| Compound | Symmetry | Case | Method | Computed bandgap [eV] | measured |
|---|---|---|---|---|---|
| Nb2Pt2S6TeSe | Cm | - | rVV10 | 0.0 | - |
| NiAgCu4Al2 | R3m | (11-20) surface, 4.1 Å film | HSE | 0.0 | - |
| Y0.25Bi0.75VO4 | I41/amd | random alloy | HSE | 4.0 | - |
| monoclinic bismuth telluride (Bi2Te3) | C2/m, No. 12 | - | HSE | 0.5 | Bi2Te3 (R-3m): band gap = 0.14 eV (298 K, indirect) |
| cubic MnAl intermetallic | Pm-3m, No. 221 | (110) slab, 6.2 Å thin film | PBEsol+DMFT | 0.0 | - |
| rock-salt SnTe | Fm-3m, No. 225 | ε_[001] = -2.25%, uniaxial | DFT-LDA | 0.0 | unstrained SnTe (rock salt, Fm-3m): band gap = 0.18 eV |
| tetragonal Os2GdCeP2O2 | P4mm, No. 99 | - | HSE | 0.0 | - |
| monoclinic strontium lead plutonium oxide (Sr2PbPuO6) | P21/c, No. 14 | - | HSE | 2.0 | - |
| alpha-GeSe | - | ε_[010] = -1.5%, uniaxial | GW (G0W0@r2SCAN) | 1.2 | unstrained GeSe (orthorhombic, Pnma): band gap = 1.14 eV (single crystal) |
| LaAgIn3 | I4mm | - | HSE | 0.0 | - |
| rhombohedral lanthanum indium gallium bromide (LaIn2GaBr6) | R3, No. 146 | - | HSE | 3.6 | - |
| monoclinic HgHf2I2Br2 | C2/m, No. 12 | using the Ti2HgI2Br2 cell parameters | HISS | 1.3 | - |
| 21R-SiC | - | - | DD-r2SCANH | 3.1 | band gap = 2.86 eV (21R, 4.2 K, indirect, exciton gap (exciton binding energy not added)) |
| orthorhombic iridium palladium silicide (IrPdSi2) | Pmc21, No. 26 | - | r2SCAN+rVV10 | 0.0 | - |
| rhombohedral sodium thallium indium fluoride (Na2TlInF6) | R3, No. 146 | [0001]–[11-20] shear strain: +3% | CAM-B3LYP | 8.1 | - |
| (110)-oriented full-Heusler BiAuSr2 surface | - | 5.6 Å thin film | HSE | 0.6 | - |
| Ag3TaSe4 | I-42m | - | HSE | 1.6 | - |
| CeRh3B2 | P6/mmm | - | r²SCAN | 0.0 | band gap = 0 eV (a metal, no gap) |
| orthorhombic LaPd2In4 intermetallic | Pnma, No. 62 | - | r²SCAN | 0.0 | - |
| ZrSi2-type HfGe2 | - | ε_[001] = +1%, uniaxial | r²SCAN | 0.0 | unstrained HfGe2 (Cmcm): band gap = 0 eV (a metal, no gap) |
| ZnCdO4 | P21/c | - | DD-RSH-CAM | 5.2 | - |
| tetragonal ReCs2Br5F | I4mm, No. 107 | - | HSE | 2.9 | - |
| monoclinic lithium scandium neptunium telluride (Li2ScNpTe4) | P2/m, No. 10 | - | HSE | 0.9 | - |
| chalcopyrite ZnGeAs2 | - | - | GW (G0W0@r2SCAN) | 1.0 | band gap = 1.15 eV |